Crystal	Space group	Method	Formation enthalpy [eV per atom]	measured
uranium iridium antimonide U3Ir3Sb4	I-43d, cubic	r²SCAN	-0.68	-
auricupride (AuCu3)	-	r²SCAN	-0.04	formation enthalpy -29 kJ/mol (320 K)
strontium niobium nickel arsenide SrNbNiAs2	I-4m2, tetragonal	r²SCAN	-0.78	-
Sc-Co-Zn compound ScCo5Zn7	Imm2, orthorhombic	r²SCAN	-0.14	-
PbHg15Cd16O32	C2/m	r2SCANh	-0.83	-
nickel vanadium oxide NiVO4	C2/m, monoclinic	r2SCAN+U	-1.70	-
Ti2Ta4V	P-1	r²SCAN	0.05	-
V3Ru3Ga2	R3m	HSE06	-0.56	-
C3Si3Ti4W2	C2/c, monoclinic	r²SCAN	-0.63	-
titanium tantalum oxide TiTaO4	P2_1/c, monoclinic	r2SCAN+U	-3.23	-
HfZn	P4/mmm	HSE06	-0.18	-
germania (GeO2)	I-42d, tetragonal	r²SCAN	-1.75	GeO2 (phase not stated): formation enthalpy -551 kJ/mol, or -1.9 eV/atom (298 K)
lithium indium oxide (LiInO2)	R-3m, rhombohedral	SevenNet-l3i5 (machine-learned potential)	-1.63	-
FrYSe2	R-3m	MS0	-1.87	-
V-Ru-Ir-Ga compound VRuIrGa	F-43m, cubic	TM	-0.49	-
La2NOPd4Si4	P4/mmm, tetragonal	MACE-MPA-0 (machine-learned potential)	-1.18	-